First-principles data

When B2 ScAl (space group Pm-3m, #221) is calculated with PET-OMAD-S (machine-learned potential), the mean coefficient of linear thermal expansion at T = 300 K is 13.54 10⁻⁶/K, the Grüneisen coefficient at a temperature of 300 K is 1.510, the C_P(T = 300 K) is 45.90 J/(mol K) and the entropy (298.15 K) is 52.90 J/(mol K). When Ti5Ta5Mo2 (space group C2/m, #12) is calculated with DFT (r2SCAN), the energy above the hull (EAH) is 68 meV per atom, the cohesive energy is 6.22 eV/atom, the electronic DOS g(E_F) is 1.19 per eV per atom, the γ_bare is 33.6 mJ/(mol K²), the density ρ is 10.79 g/cm^3 and the formation energy with SOC is -0.018 eV/atom. When Sc4CoCu3 (space group P4/mmm) (-3.6% biaxial strain in the (001) plane) is calculated with PBEsol+DMFT, the Sommerfeld coefficient γ is 17.296 mJ/(mol K²). We ran DFT (r2SCAN) on amorphous Al19Ni44P10Ti27 (remark: a learned potential made the glass; some cells are partly ordered) and found that its phonon entropy S_ph (T = 300 K) is 3.32 k_B per atom and its zero-point energy is 41.4 meV per atom. We ran r2SCAN, quasi-harmonic to first order, at constant pressure, with the electrons' part, if any on MnCoAs (space group F-43m, #216) and found that its heat capacity at constant pressure at 300 K (r2SCAN) is 71.7 J/(mol K). We ran r2SCAN+rVV10 on ordered Hg0.8Zn0.2Te (space group R3m, #160) and found that its energy above the hull (EAH) is 14 meV per atom, its cohesive energy is 1.94 eV/atom, its electronic DOS g(E_F) is 0.003 per eV per atom, its γ_bare is 0.012 mJ/(mol K²), its density ρ is 7.49 g/cm^3 and its formation energy with SOC is -0.236 eV/atom. We ran DFT (r2SCAN) on Zr4IrAu (space group F-43m, #216) and found that its energy above the hull (EAH) is 31 meV per atom, its cohesive energy is 6.13 eV/atom, its electronic DOS g(E_F) is 0.76 per eV per atom, its γ_bare is 10.74 mJ/(mol K²), its density ρ is 9.97 g/cm^3 and its formation energy with SOC is -0.596 eV/atom. When HfRu2B2 (space group I4/mmm) is calculated with PBEsol+DMFT, the Sommerfeld coefficient γ is 6.885 mJ/(mol K²). We ran DFT (r2SCAN) on V3Al (space group P21/m, #11) and found that its energy above the hull (EAH) is 111 meV per atom, its cohesive energy is 4.57 eV/atom, its electronic DOS g(E_F) is 0.80 per eV per atom, its γ_bare is 7.56 mJ/(mol K²) and its density ρ is 5.37 g/cm^3. When MgCu4In (space group F-43m, #216) is calculated with PET-OMAD-S (machine-learned potential), the min. optical phonon freq. at Γ (imag. as negative) is 77.83 cm⁻¹, the mean coefficient of linear thermal expansion at T = 300 K is 17.83 10⁻⁶/K, the Grüneisen coefficient at a temperature of 300 K is 1.957, the C_P(T = 300 K) is 147.00 J/(mol K) and the entropy (298.15 K) is 216.60 J/(mol K). When CuAu-type copper indium disulfide (CuInS2) is calculated with DFT (r2SCAN), the mean coefficient of linear thermal expansion at T = 300 K is 8.197 10⁻⁶/K, the Grüneisen coefficient at a temperature of 300 K is 1.022, the C_P(T = 300 K) is 92.28 J/(mol K) and the entropy (298.15 K) is 133.16 J/(mol K). When BiScO3 (space group R-3) is calculated with DFT (r2SCAN), the phonon contribution to the entropy (T = 50 K) is 12.5 J/(mol K), the phonon contribution to the entropy (T = 100 K) is 34.5 J/(mol K), the phonon contribution to the entropy (T = 200 K) is 81.0 J/(mol K), the phonon contribution to the entropy (T = 298 K) is 119.0 J/(mol K), the phonon contribution to the entropy (T = 600 K) is 198.0 J/(mol K) and the phonon contribution to the entropy (T = 1000 K) is 259.5 J/(mol K). When HfPdAgAl (space group F-43m, #216) is calculated with DFT (r2SCAN), the energy above the hull (EAH) is 102 meV per atom, the cohesive energy is 4.71 eV/atom, the electronic DOS g(E_F) is 0.36 per eV per atom, the γ_bare is 3.40 mJ/(mol K²), the density ρ is 10.31 g/cm^3 and the formation energy with SOC is -0.474 eV/atom. We ran DFT (r2SCAN) on Cd3BeO4 (space group Pmn21) and found that its phonon contribution to the entropy (T = 50 K) is 25.6 J/(mol K), its phonon contribution to the entropy (T = 100 K) is 64.8 J/(mol K), its phonon contribution to the entropy (T = 200 K) is 132.0 J/(mol K), its phonon contribution to the entropy (T = 298 K) is 188.0 J/(mol K), its phonon contribution to the entropy (T = 600 K) is 308.8 J/(mol K) and its phonon contribution to the entropy (T = 1000 K) is 406.4 J/(mol K). When Cu2MnGeSe4 (space group Pmn21, #31) is calculated with DFT (r2SCAN), the constant-volume heat capacity (Cv, 50 K) is 70.4 J/(mol K), the constant-volume heat capacity (Cv, 100 K) is 135.2 J/(mol K), the constant-volume heat capacity (Cv, 200 K) is 178.4 J/(mol K), the constant-volume heat capacity (Cv, 298 K) is 189.6 J/(mol K), the constant-volume heat capacity (Cv, 600 K) is 196.8 J/(mol K) and the constant-volume heat capacity (Cv, 1000 K) is 198.4 J/(mol K). When elpasolite Rb2NaCrF6 is calculated with r2SCAN+U, the constant-volume heat capacity (Cv, 50 K) is 58 J/(mol K), the constant-volume heat capacity (Cv, 100 K) is 125 J/(mol K), the constant-volume heat capacity (Cv, 200 K) is 191 J/(mol K), the constant-volume heat capacity (Cv, 298 K) is 218 J/(mol K), the constant-volume heat capacity (Cv, 600 K) is 240 J/(mol K) and the constant-volume heat capacity (Cv, 1000 K) is 246 J/(mol K). We ran r2SCAN+rVV10 on CaY5Te6 (space group C2/m, #12) and found that its energy above the hull (EAH) is 35 meV per atom, its cohesive energy is 4.85 eV/atom, its electronic DOS g(E_F) is 0.47 per eV per atom, its γ_bare is 13.4 mJ/(mol K²), its density ρ is 5.92 g/cm^3 and its formation energy with SOC is -1.591 eV/atom. We ran DFT (r2SCAN) on CoV3S8 (space group P63mc, #186) and found that its energy above the hull (EAH) is 93 meV per atom, its cohesive energy is 4.34 eV/atom, its electronic DOS g(E_F) is 0.42 per eV per atom, its γ_bare is 11.8 mJ/(mol K²) and its density ρ is 3.74 g/cm^3. When Rh5BeGa4 (space group P4/mmm, #123) is calculated with DFT (r2SCAN), the energy above the hull (EAH) is 11 meV per atom, the cohesive energy is 4.96 eV/atom, the electronic DOS g(E_F) is 0.20 per eV per atom, the γ_bare is 4.7 mJ/(mol K²) and the density ρ is 10.29 g/cm^3. We ran PBEsol+DMFT on TiVIr6 (space group P-6m2, #187) (pressurized to 10 GPa) and found that its Sommerfeld coefficient γ is 10.392 mJ/(mol K²). We ran DFT (r2SCAN) on SrBiO3 (space group P21/c, #14) and found that its constant-volume heat capacity (Cv, 50 K) is 28.0 J/(mol K), its constant-volume heat capacity (Cv, 100 K) is 59.5 J/(mol K), its constant-volume heat capacity (Cv, 200 K) is 94.0 J/(mol K), its constant-volume heat capacity (Cv, 298 K) is 108.0 J/(mol K), its constant-volume heat capacity (Cv, 600 K) is 120.0 J/(mol K) and its constant-volume heat capacity (Cv, 1000 K) is 123.0 J/(mol K). When VMoO2 (space group R-3m, #166) is calculated with PBEsol+DMFT, the Sommerfeld coefficient γ is 9.084 mJ/(mol K²). We ran r2SCAN+rVV10 on Ag3AlTe4 (space group I-42m, #121) and found that its energy above the hull (EAH) is 88 meV per atom, its cohesive energy is 3.05 eV/atom, its electronic DOS g(E_F) is 0.71 per eV per atom, its γ_bare is 13.28 mJ/(mol K²), its density ρ is 5.89 g/cm^3 and its formation energy with SOC is -0.146 eV/atom. When FeB4 (Pnnm) is measured, the Sommerfeld coefficient is 10.2 mJ/(mol K²) (from the specific heat). When iron tetraboride (FeB4) (space group Pnnm, #58) is calculated with r2SCAN+DMFT at 600 K with a fixed double counting, the magnetic-ion share of the DMFT DOS at the gap edge where that share is smaller (0 if gapless or if a wide band sets the gap) is 0.00 % and the electronic heat capacity coefficient by DMFT is 4.25 mJ/(mol K²). We ran DFT (r2SCAN) on YbGa2 (space group P63/mmc) and found that its phonon contribution to the entropy (T = 50 K) is 16.2 J/(mol K), its phonon contribution to the entropy (T = 100 K) is 46.8 J/(mol K), its phonon contribution to the entropy (T = 200 K) is 90.9 J/(mol K), its phonon contribution to the entropy (T = 298 K) is 119.1 J/(mol K), its phonon contribution to the entropy (T = 600 K) is 170.4 J/(mol K) and its phonon contribution to the entropy (T = 1000 K) is 208.5 J/(mol K). We ran r2SCAN+rVV10 on amorphous Al49Si28Hf23 oxide (remark: a learned potential made the glass) and found that its phonon entropy S_ph (T = 300 K) is 1.83 k_B per atom and its zero-point energy is 89.2 meV per atom. When CaPt2B (space group P6222, #180) is calculated with DFT (r2SCAN), the energy above the hull (EAH) is 0.0 meV per atom, the cohesive energy is 5.78 eV/atom, the electronic DOS g(E_F) is 0.41 per eV per atom, the γ_bare is 3.84 mJ/(mol K²), the density ρ is 11.26 g/cm^3 and the formation energy with SOC is -0.840 eV/atom. In experiments on RhGe (Pnma), the Sommerfeld coefficient is 3.54 mJ/(mol K²) (below 6 K, from the heat capacity, on a polycrystal). We ran r2SCAN with the coupling to phonons on rhodium monogermanide (space group Pnma, #62) and found that its γ (r2SCAN, with SOC correction if any) is 3.45 mJ/(mol K²). When Y3Cu4Ge2Si2 (space group Immm, #71) is calculated with DFT (r2SCAN), the energy above the hull (EAH) is 27 meV per atom, the cohesive energy is 4.77 eV/atom, the electronic DOS g(E_F) is 0.20 per eV per atom, the γ_bare is 5.3 mJ/(mol K²) and the density ρ is 6.35 g/cm^3. We ran r2SCAN+rVV10 on aminosuccinic acid (C4H7NO4) (space group P21, #4) and found that its constant-volume heat capacity (Cv, 50 K) is 32 J/(mol K), its constant-volume heat capacity (Cv, 100 K) is 66 J/(mol K), its constant-volume heat capacity (Cv, 200 K) is 109 J/(mol K), its constant-volume heat capacity (Cv, 298 K) is 146 J/(mol K), its constant-volume heat capacity (Cv, 600 K) is 240 J/(mol K) and its constant-volume heat capacity (Cv, 1000 K) is 307 J/(mol K). When Hf4In3 (space group P6/mmm) is calculated with DFT (r2SCAN), the energy above the hull (EAH) is 22 meV per atom, the cohesive energy is 4.88 eV/atom, the electronic DOS g(E_F) is 0.28 per eV per atom, the γ_bare is 4.62 mJ/(mol K²), the density ρ is 11.67 g/cm^3 and the formation energy with SOC is -0.222 eV/atom. We ran DFT (r2SCAN) on Sc3Ni20B6 (space group Fm-3m) and found that its energy above the hull (EAH) is 0.0 meV per atom, its cohesive energy is 5.34 eV/atom, its electronic DOS g(E_F) is 0.56 per eV per atom, its γ_bare is 38.3 mJ/(mol K²) and its density ρ is 7.79 g/cm^3.